DFT results

DFT-r2SCAN run on half-Heusler TaCoSn in F-43m, No. 216, absolute temperature 300 K finished: lattice thermal conductivity κL = 23 W/mK, phonon thermal conductivity of the isotopically pure crystal = 24 W/mK, lattice thermal conductivity at a grain size of 100 nm = 14 W/mK, phonon thermal diffusivity = 10 mm²/s, heat capacity at constant volume (Cv) = 2.23 MJ/(m³ K), heat-capacity-weighted anharmonic phonon linewidth as a percentage of frequency = 0.51 [measured: thermal conductivity = 5.7 W/(m K) (300 K, less the electrons' part)]
r2SCAN+U run on Ag₂NiMnO₄ in P2/m, No. 10, absolute temperature 600 K finished: phononic part of the thermal conductivity for heat flow along the crystallographic a axis = 6.9 W/mK, lattice thermal conductivity along the b axis = 10 W/mK, phonon thermal conductivity parallel to c = 11 W/mK
DFT-r2SCAN run on NiCu₃ in Pm-3m, No. 221, absolute temperature 600 K (remark: metallic, and in good metals electrons carry most of the heat; by r2SCAN, their part is 240 W/(m K) at 300 K; the lattice part leaves out scattering by electrons, so may be too high) finished: lattice thermal conductivity κL = 7.9 W/mK, phonon thermal conductivity of the isotopically pure crystal = 8.0 W/mK, lattice thermal conductivity at a grain size of 100 nm = 7.2 W/mK, phonon thermal diffusivity = 2.2 mm²/s, heat capacity at constant volume (Cv) = 3.66 MJ/(m³ K), heat-capacity-weighted anharmonic phonon linewidth as a percentage of frequency = 2.9
r2SCAN+U run on BaCo₂(AsO₄)₂ in R-3, No. 148, absolute temperature 600 K finished: phononic part of the thermal conductivity for heat flow along the crystallographic a axis = 1.9 W/mK, lattice thermal conductivity along the b axis = 1.9 W/mK, phonon thermal conductivity parallel to c = 1.1 W/mK
DFT-r2SCAN run on LaAl₃(BO₃)₄ in R32, No. 155, absolute temperature 300 K finished: lattice thermal conductivity κL = 10 W/mK, phonon thermal conductivity of the isotopically pure crystal = 10 W/mK, lattice thermal conductivity at a grain size of 100 nm = 7.4 W/mK, phonon thermal diffusivity = 3.8 mm²/s, heat capacity at constant volume (Cv) = 2.63 MJ/(m³ K), heat-capacity-weighted anharmonic phonon linewidth as a percentage of frequency = 1.1
r2SCAN+rVV10 run on MoTe2 in P21/m, at 300 K (remark: metallic, and in good metals electrons carry most of the heat; the lattice part leaves out scattering by electrons, so may be too high) finished: lattice thermal conductivity κL = 7.7 W/mK, phonon thermal conductivity of the isotopically pure crystal = 7.8 W/mK, lattice thermal conductivity at a grain size of 100 nm = 4.5 W/mK, phonon thermal diffusivity = 5.1 mm²/s, heat capacity at constant volume (Cv) = 1.51 MJ/(m³ K), heat-capacity-weighted anharmonic phonon linewidth as a percentage of frequency = 0.99 [measured: MoTe2 (P63/mmc): thermal conductivity = 19 W/(m K) (single crystal, in the basal plane, 300 K, beam-offset TDTR)]
DFT-r2SCAN run on LaV₃O₉ in P2₁/m, No. 11, absolute temperature 600 K finished: lattice thermal conductivity κL = 1.4 W/mK, phonon thermal conductivity of the isotopically pure crystal = 1.4 W/mK, lattice thermal conductivity at a grain size of 100 nm = 1.3 W/mK, phonon thermal diffusivity = 0.50 mm²/s, heat capacity at constant volume (Cv) = 2.81 MJ/(m³ K), heat-capacity-weighted anharmonic phonon linewidth as a percentage of frequency = 6.5
DFT-r2SCAN run on CoSi₃P₃ in P2₁, No. 4, absolute temperature 300 K finished: lattice thermal conductivity κL = 32 W/mK, phonon thermal conductivity of the isotopically pure crystal = 32 W/mK, lattice thermal conductivity at a grain size of 100 nm = 13 W/mK, phonon thermal diffusivity = 15 mm²/s, heat capacity at constant volume (Cv) = 2.18 MJ/(m³ K), heat-capacity-weighted anharmonic phonon linewidth as a percentage of frequency = 0.24
DFT-r2SCAN run on Ba₂Si in Pnma, No. 62, absolute temperature 600 K finished: phononic part of the thermal conductivity for heat flow along the crystallographic a axis = 0.55 W/mK, lattice thermal conductivity along the b axis = 0.57 W/mK, phonon thermal conductivity parallel to c = 0.57 W/mK
r2SCAN+U run on Ca₂MnInO₅ in P2₁, No. 4, absolute temperature 300 K finished: lattice thermal conductivity κL = 2.5 W/mK, phonon thermal conductivity of the isotopically pure crystal = 2.5 W/mK, lattice thermal conductivity at a grain size of 100 nm = 2.2 W/mK, phonon thermal diffusivity = 0.95 mm²/s, heat capacity at constant volume (Cv) = 2.68 MJ/(m³ K), heat-capacity-weighted anharmonic phonon linewidth as a percentage of frequency = 3.9
DFT-r2SCAN run on spinel HgAl₂S₄, absolute temperature 600 K finished: lattice thermal conductivity κL = 2.0 W/mK, phonon thermal conductivity of the isotopically pure crystal = 2.0 W/mK, lattice thermal conductivity at a grain size of 100 nm = 1.7 W/mK, phonon thermal diffusivity = 0.97 mm²/s, heat capacity at constant volume (Cv) = 2.04 MJ/(m³ K), heat-capacity-weighted anharmonic phonon linewidth as a percentage of frequency = 5.3
r2SCAN+U run on BaMnGaF₇ in C2/c, No. 15, absolute temperature 300 K finished: lattice thermal conductivity κL = 0.93 W/mK, phonon thermal conductivity of the isotopically pure crystal = 0.93 W/mK, lattice thermal conductivity at a grain size of 100 nm = 0.88 W/mK, phonon thermal diffusivity = 0.35 mm²/s, heat capacity at constant volume (Cv) = 2.68 MJ/(m³ K), heat-capacity-weighted anharmonic phonon linewidth as a percentage of frequency = 7.5
DFT-r2SCAN run on Y3C4 in P4/mnc, at 600 K (remark: metallic, and in good metals electrons carry most of the heat; the lattice part leaves out scattering by electrons, so may be too high) finished: phononic part of the thermal conductivity for heat flow along the crystallographic a axis = 2.0 W/mK, lattice thermal conductivity along the b axis = 2.0 W/mK, phonon thermal conductivity parallel to c = 1.6 W/mK
DFT-r2SCAN run on CaBiO₃ in R3, No. 146, absolute temperature 300 K finished: lattice thermal conductivity κL = 3.8 W/mK, phonon thermal conductivity of the isotopically pure crystal = 3.8 W/mK, lattice thermal conductivity at a grain size of 100 nm = 2.5 W/mK, phonon thermal diffusivity = 1.6 mm²/s, heat capacity at constant volume (Cv) = 2.34 MJ/(m³ K), heat-capacity-weighted anharmonic phonon linewidth as a percentage of frequency = 2.9
r2SCAN+rVV10 run on K₆Na₃AlSb₄ in P6₃/mmc, No. 194, absolute temperature 300 K finished: lattice thermal conductivity κL = 0.77 W/mK, phonon thermal conductivity of the isotopically pure crystal = 0.77 W/mK, lattice thermal conductivity at a grain size of 100 nm = 0.62 W/mK, phonon thermal diffusivity = 0.64 mm²/s, heat capacity at constant volume (Cv) = 1.21 MJ/(m³ K), heat-capacity-weighted anharmonic phonon linewidth as a percentage of frequency = 3.4
DFT-r2SCAN run on NaGaGe₂O₆ clinopyroxene, absolute temperature 600 K finished: phononic part of the thermal conductivity for heat flow along the crystallographic a axis = 1.7 W/mK, lattice thermal conductivity along the b axis = 2.0 W/mK, phonon thermal conductivity parallel to c = 2.5 W/mK
r2SCAN+U run on BiCoTeO₆ in P-31c, No. 163, absolute temperature 600 K finished: lattice thermal conductivity κL = 4.1 W/mK, phonon thermal conductivity of the isotopically pure crystal = 4.1 W/mK, lattice thermal conductivity at a grain size of 100 nm = 3.4 W/mK, phonon thermal diffusivity = 1.3 mm²/s, heat capacity at constant volume (Cv) = 3.06 MJ/(m³ K), heat-capacity-weighted anharmonic phonon linewidth as a percentage of frequency = 2.0
DFT-r2SCAN run on ZrAl₈C₇ in R-3m, No. 166, absolute temperature 300 K finished: lattice thermal conductivity κL = 18 W/mK, phonon thermal conductivity of the isotopically pure crystal = 18 W/mK, lattice thermal conductivity at a grain size of 100 nm = 12 W/mK, phonon thermal diffusivity = 7.6 mm²/s, heat capacity at constant volume (Cv) = 2.39 MJ/(m³ K), heat-capacity-weighted anharmonic phonon linewidth as a percentage of frequency = 1.1
DFT-r2SCAN run on MgSbF₅ in P2₁/c, No. 14, absolute temperature 300 K finished: phononic part of the thermal conductivity for heat flow along the crystallographic a axis = 2.2 W/mK, lattice thermal conductivity along the b axis = 1.8 W/mK, phonon thermal conductivity parallel to c = 1.8 W/mK
DFT-r2SCAN run on GaAl₂N₃ in Cc, No. 9, absolute temperature 300 K finished: phononic part of the thermal conductivity for heat flow along the crystallographic a axis = 100 W/mK, lattice thermal conductivity along the b axis = 84 W/mK, phonon thermal conductivity parallel to c = 100 W/mK
r2SCAN+U+rVV10 run on Rb₄MnBr₆ in R-3c, No. 167, absolute temperature 300 K finished: lattice thermal conductivity κL = 0.43 W/mK, phonon thermal conductivity of the isotopically pure crystal = 0.44 W/mK, lattice thermal conductivity at a grain size of 100 nm = 0.40 W/mK, phonon thermal diffusivity = 0.37 mm²/s, heat capacity at constant volume (Cv) = 1.16 MJ/(m³ K), heat-capacity-weighted anharmonic phonon linewidth as a percentage of frequency = 5.8
DFT-r2SCAN run on monoclinic WO₃ in P2₁/c, No. 14, absolute temperature 300 K finished: phononic part of the thermal conductivity for heat flow along the crystallographic a axis = 10 W/mK, lattice thermal conductivity along the b axis = 5.9 W/mK, phonon thermal conductivity parallel to c = 7.3 W/mK
r2SCAN+rVV10 run on ScAgPo₂ in P-3m1, No. 164, absolute temperature 300 K finished: lattice thermal conductivity κL = 1.0 W/mK, phonon thermal conductivity of the isotopically pure crystal = 1.0 W/mK, lattice thermal conductivity at a grain size of 100 nm = 0.85 W/mK, phonon thermal diffusivity = 0.71 mm²/s, heat capacity at constant volume (Cv) = 1.44 MJ/(m³ K), heat-capacity-weighted anharmonic phonon linewidth as a percentage of frequency = 6.2
r2SCAN+rVV10 run on PdO2 in P63mc, at 600 K finished: phononic part of the thermal conductivity for heat flow along the crystallographic a axis = 140 W/mK, lattice thermal conductivity along the b axis = 140 W/mK, phonon thermal conductivity parallel to c = 2.4 W/mK
DFT-r2SCAN run on LuCuS₂ in P3m1, No. 156, absolute temperature 300 K finished: phononic part of the thermal conductivity for heat flow along the crystallographic a axis = 6.0 W/mK, lattice thermal conductivity along the b axis = 6.0 W/mK, phonon thermal conductivity parallel to c = 4.4 W/mK
DFT-r2SCAN run on La₃NiInS₇ in P6₃, No. 173, absolute temperature 300 K finished: phononic part of the thermal conductivity for heat flow along the crystallographic a axis = 0.99 W/mK, lattice thermal conductivity along the b axis = 0.99 W/mK, phonon thermal conductivity parallel to c = 1.7 W/mK
DFT-r2SCAN run on LaY₃V₄O₁₆ in C222, No. 21, absolute temperature 300 K finished: lattice thermal conductivity κL = 5.8 W/mK, phonon thermal conductivity of the isotopically pure crystal = 5.8 W/mK, lattice thermal conductivity at a grain size of 100 nm = 4.3 W/mK, phonon thermal diffusivity = 2.6 mm²/s, heat capacity at constant volume (Cv) = 2.24 MJ/(m³ K), heat-capacity-weighted anharmonic phonon linewidth as a percentage of frequency = 2.3
r2SCAN+rVV10 run on HgAl2Te4 in I-4, at 600 K finished: lattice thermal conductivity κL = 0.88 W/mK, phonon thermal conductivity of the isotopically pure crystal = 0.89 W/mK, lattice thermal conductivity at a grain size of 100 nm = 0.60 W/mK, phonon thermal diffusivity = 0.70 mm²/s, heat capacity at constant volume (Cv) = 1.27 MJ/(m³ K), heat-capacity-weighted anharmonic phonon linewidth as a percentage of frequency = 3.3
DFT-r2SCAN run on RhAsTe in P213, at 300 K finished: lattice thermal conductivity κL = 19 W/mK, phonon thermal conductivity of the isotopically pure crystal = 20 W/mK, lattice thermal conductivity at a grain size of 100 nm = 10 W/mK, phonon thermal diffusivity = 9.9 mm²/s, heat capacity at constant volume (Cv) = 1.95 MJ/(m³ K), heat-capacity-weighted anharmonic phonon linewidth as a percentage of frequency = 0.21
r2SCAN+U run on UMoO₅ in Pcca, No. 54, absolute temperature 300 K finished: phononic part of the thermal conductivity for heat flow along the crystallographic a axis = 6.6 W/mK, lattice thermal conductivity along the b axis = 9.6 W/mK, phonon thermal conductivity parallel to c = 5.1 W/mK
r2SCAN+rVV10 run on Y2Ti2O5Te2 in I4/mmm, at 300 K (remark: metallic, and in good metals electrons carry most of the heat; the lattice part leaves out scattering by electrons, so may be too high) finished: phononic part of the thermal conductivity for heat flow along the crystallographic a axis = 8.2 W/mK, lattice thermal conductivity along the b axis = 8.2 W/mK, phonon thermal conductivity parallel to c = 1.4 W/mK
DFT-r2SCAN run on Sr2ZnMnO2S2 in P3m1, at 300 K finished: lattice thermal conductivity κL = 5.3 W/mK, phonon thermal conductivity of the isotopically pure crystal = 5.3 W/mK, lattice thermal conductivity at a grain size of 100 nm = 3.5 W/mK, phonon thermal diffusivity = 2.8 mm²/s, heat capacity at constant volume (Cv) = 1.88 MJ/(m³ K), heat-capacity-weighted anharmonic phonon linewidth as a percentage of frequency = 1.9